Entropy at 300 K: calculated and measured

### B2 CsI
| source | value | notes |
|---|---|---|
| r²SCAN | 123.5 J/(K mol CsI) | calculated |
| LDA | 117.2 J/(K mol CsI) | calculated |
| GGA-PBEsol | 123 J/(K mol CsI) | calculated |
| PET-OMAD-S (machine-learned potential) | 123.1 J/(K mol CsI) | calculated |
| lab | 127 J/(mol K) | standard entropy, 298 K |
| lab | 123.1 J/(mol K) | standard entropy, 298 K |

### C15 NbCr2 (Fd-3m)
| source | value | notes |
|---|---|---|
| r²SCAN | 82.62 J/(K mol NbCr2) | calculated |
| PET-OMAD-S (machine-learned potential) | 93.15 J/(K mol NbCr2) | calculated |
| GGA-PBEsol | 82.44 J/(K mol NbCr2) | calculated |
| lab | 83.7 J/(mol K) | standard entropy, cubic, 298 K |
| lab | 19.97 cal/(mol K) | standard entropy, 298 K |

### antifluorite Mg2Ge (Fm-3m)
| source | value | notes |
|---|---|---|
| PET-OMAD-S (machine-learned potential) | 91.74 J/(K mol Mg2Ge) | calculated |
| LDA | 87.3 J/(K mol Mg2Ge) | calculated |
| r²SCAN | 86.07 J/(K mol Mg2Ge) | calculated |
| GGA-PBE | 90.84 J/(K mol Mg2Ge) | calculated |
| GGA-PBEsol | 88.86 J/(K mol Mg2Ge) | calculated |
| lab | 20.67 cal/(mol K) | standard entropy, 298 K |

### beta-TeO3
| source | value | notes |
|---|---|---|
| GGA-PBEsol | 66.64 J/(K mol TeO3) | calculated |
| r²SCAN | 61.28 J/(K mol TeO3) | calculated |
| PET-OMAD-S (machine-learned potential) | 71.84 J/(K mol TeO3) | calculated |
| lab | 63.48 J/(mol K) | standard entropy, 298 K |

### orthorhombic InS (Pnnm)
| source | value | notes |
|---|---|---|
| GGA-PBEsol | 71.12 J/(K mol InS) | calculated |
| PET-OMAD-S (machine-learned potential) | 71.12 J/(K mol InS) | calculated |
| lab | 67 J/(mol K) | standard entropy, 298.15 K |
| lab | 16.5 cal/(mol K) | standard entropy, 298 K |

### KO3Br (R3m)
| source | value | notes |
|---|---|---|
| GGA-PBEsol | 150.2 J/(K mol KO3Br) | calculated |
| lab | 35.65 cal/(mol K) | standard entropy, 298 K |

### C40 VSi2
| source | value | notes |
|---|---|---|
| GGA-PBEsol | 55.83 J/(K mol VSi2) | calculated |
| lab | 14 cal/(mol K) | standard entropy, 298 K |

### CaPb (P4/mmm)
| source | value | notes |
|---|---|---|
| GGA-PBEsol | 94.5 J/(K mol CaPb) | calculated |
| PET-OMAD-S (machine-learned potential) | 93.46 J/(K mol CaPb) | calculated |
| lab | 80.8 J/(mol K) | standard entropy, 298 K |

### rock-salt CaSe (Fm-3m)
| source | value | notes |
|---|---|---|
| r²SCAN | 68.96 J/(K mol CaSe) | calculated |
| PET-OMAD-S (machine-learned potential) | 70.66 J/(K mol CaSe) | calculated |
| GGA-PBEsol | 69.68 J/(K mol CaSe) | calculated |
| GGA-PBE | 71.92 J/(K mol CaSe) | calculated |
| LDA | 67.72 J/(K mol CaSe) | calculated |
| lab | 66.94 J/(mol K) | standard entropy |
| lab | 67 J/(mol K) | standard entropy, B1, 298.15 K |
| lab | 69.1 J/(mol K) | standard entropy, 298 K |
| lab | 69.9 J/(mol K) | standard entropy, B1, 298 K |

### zinc-blende AlP
| source | value | notes |
|---|---|---|
| LDA | 42 J/(K mol AlP) | calculated |
| GGA-PBE | 42.28 J/(K mol AlP) | calculated |
| PET-OMAD-S (machine-learned potential) | 43 J/(K mol AlP) | calculated |
| GGA-PBEsol | 42.46 J/(K mol AlP) | calculated |
| lab | 47.3 J/(mol K) | standard entropy, zincblende, 298.15 K |
| lab | 47 J/(mol K) | standard entropy, zinc blende, 298 K |

### Si2N2O (Cmc21)
| source | value | notes |
|---|---|---|
| PET-OMAD-S (machine-learned potential) | 54.8 J/(K mol Si2N2O) | calculated |
| r²SCAN | 50.8 J/(K mol Si2N2O) | calculated |
| GGA-PBEsol | 53.95 J/(K mol Si2N2O) | calculated |
| lab | 44.26 J/(mol K) | standard entropy, sinoite, 298.15 K |
| lab | 45.35 J/(mol K) | standard entropy, sinoite, 298.15 K |

### CaCl2-type CaBr2
| source | value | notes |
|---|---|---|
| GGA-PBEsol | 135.7 J/(K mol CaBr2) | calculated |
| lab | 130 J/(mol K) | standard entropy |
| lab | 130 J/(mol K) | standard entropy, single crystal, 298 K |

### cubic SrF2 (Fm-3m)
| source | value | notes |
|---|---|---|
| LDA | 77.94 J/(K mol SrF2) | calculated |
| r²SCAN | 80.19 J/(K mol SrF2) | calculated |
| GGA-PBEsol | 82.05 J/(K mol SrF2) | calculated |
| PET-OMAD-S (machine-learned potential) | 82.74 J/(K mol SrF2) | calculated |
| lab | 82.1 J/(mol K) | standard entropy, 298 K |

### hcp Mg
| source | value | notes |
|---|---|---|
| GGA-PBE | 32.13 J/(K mol Mg) | calculated |
| LDA | 31.29 J/(K mol Mg) | calculated |
| PET-OMAD-S (machine-learned potential) | 31.42 J/(K mol Mg) | calculated |
| GGA-PBEsol | 31.52 J/(K mol Mg) | calculated |
| lab | 32.68 J/(mol K) | standard entropy, hcp (A3), 298 K |

### NiSe2 (Pa-3)
| source | value | notes |
|---|---|---|
| GGA-PBEsol | 101.8 J/(K mol NiSe2) | calculated |
| PET-OMAD-S (machine-learned potential) | 100.7 J/(K mol NiSe2) | calculated |
| lab | 24.74 cal/(mol K) | standard entropy, 298 K |

### AuSb2 (Pa-3)
| source | value | notes |
|---|---|---|
| GGA-PBEsol | 134.2 J/(K mol AuSb2) | calculated |
| PET-OMAD-S (machine-learned potential) | 134.2 J/(K mol AuSb2) | calculated |
| lab | 119.2 J/(mol K) | standard entropy, 298 K |
| lab | 28.5 cal/(mol K) | standard entropy, 298 K |
| lab | 133.4 J/(mol K) | standard entropy, 298.15 K, adiabatic calorimetry |
| lab | 119.3 J/(mol K) | standard entropy, 298 K |